First-principles data

1. HfSiO4 (I41/amd), -1.5% biaxial strain in the (001) plane: PBEsol mean atomic volume 10.6 Å^3/atom; vs observed: unstrained HfSiO4 (I41/amd): volume = 10.73 Å³/atom (diffraction)
2. ZnO(10-10)/SnO<sub>2</sub>(110) heterojunction: r²SCAN+rVV10 with HSE06 band edges VBO (ZnO relative to SnO<sub>2</sub>) 0.75 eV, CBO (ZnO relative to SnO<sub>2</sub>) 0.42 eV; vs observed: the interface of ZnO with SnO2: valence band offset = 0 eV (in size)
3. Mg4Cu2Zn (R-3m), (0001) surface, 21.1 Å film: HSE06 work function 3.31 eV
4. BaNbP2O8 (C2/m), +2.25% uniaxial strain along [100]: HSE06 E<sub>strained</sub> − E<sub>unstrained</sub> 1.406 meV atom⁻¹, uniaxial stress σ (positive in tension) 1.384 GPa
5. MnPO<sub>3</sub>F·2H<sub>2</sub>O (No. 2): r²SCAN+U+rVV10 largest phonon frequency in the Brillouin zone 3677 cm^-1, maximum ω<sub>LO</sub>(Γ) 3677 cm^-1, arithmetic mean of the phonon frequencies 847 cm^-1, Debye temperature θ<sub>D</sub> from the average phonon frequency 1625 K, largest phonon band gap 1641 cm^-1, vibrational zero-point energy 157.6 meV atom⁻¹
6. NpBe<sub>2</sub>CsCl<sub>8</sub> (No. 148): r²SCAN+rVV10 magnetic polarization J 0.15 T
7. C14 Os<sub>2</sub>Tm: r²SCAN width of the energy range where the principal components of Re ε differ in sign 0.00 eV, average interband ε₂ between 800 and 2500 nm 48
8. BaB<sub>2</sub>O<sub>4</sub> (barium metaborate) (No. 161): r²SCAN electron occupation of the 5p subshell per barium atom 5.9, barium 5p band centre (filled states only, valence band top at zero) -9.99 eV, electron occupation of the 2p subshell per boron atom 1.1, boron 2p band centre (filled states only, valence band top at zero) -4.73 eV, electron occupation of the 2p subshell per oxygen atom 5.0, oxygen 2p band centre (filled states only, valence band top at zero) -2.71 eV
9. NiSbAs (P21/c): PBEsol (remark: without LO-TO splitting) maximum zone-center phonon frequency (no LO-TO splitting) 268 cm^-1
10. InPd<sub>8</sub>Te<sub>2</sub> (No. 12): r²SCAN plasma energy 3.91 eV, v<sub>F</sub>,rms 5.19 ×10⁵ m/s, ρ<sub>0λ</sub> product 18.3 ×10⁻¹⁶ Ω m², lowest Drude plasma frequency 2.69 eV, max. plasma freq. 5.10 eV, best-axis ρλ 11.4 ×10⁻¹⁶ Ω m²
11. Ta<sub>2</sub>NiMg<sub>2</sub>O<sub>8</sub> (No. 15): r²SCAN+U average on-site force constant of Mg 187 N/m, average on-site force constant of Ni 172 N/m, average on-site force constant of Ta 589 N/m, average on-site force constant of O 242 N/m
12. TaTi<sub>3</sub>N<sub>4</sub> (No. 221): r²SCAN v<sub>F</sub> (rms) 8.07 10⁵ m/s, ħω_p,a 8.55 eV, ħω_p,b 8.55 eV, Drude plasma frequency for E ∥ c 8.55 eV
13. TiHgCu<sub>2</sub>Te<sub>4</sub> (No. 121): PET-OMAD-S (machine-learned potential) formation energy from the elements -0.18 eV per atom
14. ordered Zn<sub>0.5</sub>Cd<sub>0.5</sub>P<sub>2</sub> (No. 7), +4.5% shear strain between [010] and [001]: PBEsol static k value 11.6
15. (C<sub>4</sub>H<sub>6</sub>O<sub>6</sub>)(C<sub>4</sub>H<sub>4</sub>N<sub>2</sub>) (No. 1): r²SCAN+rVV10 minimum hydrogen–oxygen bond distance d<sub>min</sub> 0.98 angstrom, minimum carbon–hydrogen bond distance d<sub>min</sub> 1.08 angstrom, minimum carbon–oxygen bond distance d<sub>min</sub> 1.21 angstrom, minimum carbon–nitrogen bond distance d<sub>min</sub> 1.33 angstrom
16. AcTlOBr<sub>2</sub> (No. 129): r²SCAN+rVV10 shifted to the HSE06 gap direct absorption onset at α = 1 μm⁻¹ 3.58 eV, theoretical absorption edge offset above E<sub>g</sub> 0.82 eV, direct absorption onset at α = 10 μm⁻¹ 3.91 eV, direct optical absorption coefficient α at λ = 589 nm 0.00 per μm, limiting efficiency of a 0.5-micrometre-thick solar cell based on the direct absorption spectrum 1.0 %
17. C<sub>6</sub>H<sub>7</sub>NO<sub>3</sub>S (No. 29): r²SCAN+rVV10 mean Bader effective charge Q<sub>B</sub> of C 0.01 e, mean Bader effective charge Q<sub>B</sub> of H 0.29 e, mean Bader effective charge Q<sub>B</sub> of O -1.41 e, mean Bader effective charge Q<sub>B</sub> of N -1.22 e, mean Bader effective charge Q<sub>B</sub> of S 3.40 e
18. Al<sub>4</sub>Pt<sub>3</sub>RuLa<sub>2</sub> (No. 115): r²SCAN Fermi-level density of states g(E<sub>F</sub>) in the presence of SOC 0.54 per eV per atom, E<sub>coh</sub> with spin-orbit coupling 5.44 eV per atom
19. MoNiPd (Pmmn): r²SCAN incompressibility 246 GPa
20. AuNi<sub>2</sub>Y<sub>3</sub> (No. 123): HSE06 C33 152.0 GPa, C44 28.27 GPa, ν<sub>VRH</sub> 0.334, longitudinal sound velocity v<sub>l</sub> (polycrystalline) 4.092 km s⁻¹, polycrystalline transverse sound velocity 2.045 km s⁻¹, Debye temperature from elastic constants 249.2 K
21. MoWSe<sub>3</sub>S (No. 187), at 600 K: r²SCAN+rVV10 lattice thermal conductivity along the a axis 33 W/m-K, κ<sub>lat</sub> (b axis) 33 W/m-K, lattice thermal conductivity along the c axis 0.81 W/m-K
22. Fe<sub>2</sub>MnBr<sub>8</sub> (No. 12): r²SCAN+U+rVV10 m*<sub>DOS</sub> (electrons) 9.3 m0, 300 K effective density of conduction-band states N<sub>C</sub> 7.1e+20 cm^-3, energy distance to the next-lowest conduction band with the same spin orientation 0.00 eV, hole effective mass m<sub>h</sub>* 46 m0, hole density-of-states effective mass 12 m0, VB effective density of states at 300 K 1.1e+21 cm^-3
23. V<sub>4</sub>Hf<sub>2</sub>Ge<sub>3</sub>C<sub>3</sub> (No. 15): r²SCAN density of electronic states at ε<sub>F</sub> 0.59 per eV per atom
24. InCa<sub>2</sub>Cs<sub>3</sub>Cl<sub>9</sub> (No. 164): r²SCAN+rVV10 electron band mass 8.60 m0
25. RhAsO<sub>4</sub> (No. 65): r²SCAN formation energy from the elements -1.08 eV per atom
26. ordered In<sub>0.25</sub>Al<sub>0.75</sub>N (No. 38), -2.4% uniaxial strain along [100]: MN15-L theoretical VBM–CBM gap 2.25 eV
27. Sn<sub>2</sub>Th<sub>3</sub>Sr<sub>4</sub>As<sub>8</sub> (No. 166): r²SCAN+rVV10 formation energy from the elements -1.33 eV per atom
28. In<sub>2</sub>ZnLa<sub>8</sub> (No. 12): r²SCAN absolute value of the nuclear quadrupole coupling constant of indium 107 MHz, position of the highest-frequency peak in the indium NQR spectrum 17.1 MHz
29. SnSrBaO<sub>4</sub> (No. 63): GW (G0W0@r²SCAN) theoretical VBM–CBM gap 4.81 eV
30. Al<sub>2</sub>PdIrSr (No. 129): r²SCAN mean Bader effective charge Q<sub>B</sub> of Sr 1.39 e, mean Bader effective charge Q<sub>B</sub> of Ir -3.20 e, mean Bader effective charge Q<sub>B</sub> of Pd -1.61 e, mean Bader effective charge Q<sub>B</sub> of Al 1.71 e
31. C<sub>10</sub>H<sub>8</sub>N<sub>2</sub>O<sub>4</sub>S (No. 2): r²SCAN+rVV10 m*<sub>DOS</sub> (electrons) 9.5 m0, 300 K effective density of conduction-band states N<sub>C</sub> 7.4e+20 cm^-3, energy separation to the next conduction band 0.00 eV, hole effective mass m<sub>h</sub>* 45 m0, hole density-of-states effective mass 22 m0, VB effective density of states at 300 K 2.6e+21 cm^-3
32. W4Rh5Zn (P4/mmm), (101) surface, 5.4 Å film: r²SCAN average nearest-neighbor distance 2.572 angstrom, separation of the film's two opposite outermost atomic planes 4.719 angstrom, shortest interatomic contact 2.499 angstrom